First-principles data

crystal	space group	case	observed	method	remark	result
Ag2ZnSnSe3Te	Cm	-	-	DFT-HSE06	-	calculated smallest direct gap 0.588 eV; hole mass (harmonic mean over directions) 0.215 m_e
Ba2ZnAsSb	Cmc2_1	-	-	N12-SX	-	calculated smallest direct gap 1.167 eV
InVO4	Cmcm	-0.8% uniaxial strain along [100]	-	DFT-HSE06	-	calculated smallest direct gap 4.731 eV
LiZn2GaS4	I-42m	-1.6% biaxial strain in the (100) plane	-	PBEsol+D3	-	calculated smallest direct gap 2.429 eV
SrPtO3	P6322	-	-	evGW0@r2SCAN	-	calculated smallest direct gap 4.822 eV
LiAgGa2Se4	I-4	-	Li0.5Ag0.5GaSe2 (alloy, I-42d): band gap 2.2 eV	DFT (LDA)	-	calculated smallest direct gap 1.115 eV
Ca2Nb2O7	P2_1	-	-	r2SCANh	-	calculated smallest direct gap 4.412 eV
HgSe	P3221	-2.25% uniaxial strain along [1-100], other dimensions held	unstrained HgSe (F-43m): band gap 0.0 eV (zero-gap material)	DFT-HSE06	-	calculated smallest direct gap 2.018 eV
SiSe2	P-3m1	-	-	SOGGA11	-	calculated smallest direct gap 1.164 eV
Ba2CuAgCd2S5	Cm	+1.5% biaxial strain in the (001) plane	-	r2SCANh+SOC	-	calculated smallest direct gap 1.924 eV; energy relative to the unstrained cell 3.129 meV/atom; mean in-plane stress, positive in tension 1.374 GPa
CsVBr6	C2/m	-	-	rev-vdW-DF2	-	calculated smallest direct gap 0.253 eV
tetragonal PbTiO3	P4mm	+1.5% biaxial strain in the (110) plane	-	DFT-HSE06	doubtful: it relaxed to a cell whose proportions differ from the given one's by over 8%	calculated smallest direct gap 3.996 eV; energy relative to the unstrained cell 2.585 meV/atom; mean in-plane stress, positive in tension 2.579 GPa
HfSnPtSe6	Cm	-	-	rVV10	-	calculated smallest direct gap 0.799 eV
RbAgSiF6	P312	-	-	DFT-PBEsol	-	calculated smallest direct gap 3.232 eV
Rb2Na2MgZn3As4	Fmm2	at 3 GPa	-	DFT (LDA)	-	calculated smallest direct gap 0.519 eV
Sn3ZnO4	Amm2	2D sheet, 3 layers	-	DFT-r2SCAN	-	calculated smallest direct gap 1.699 eV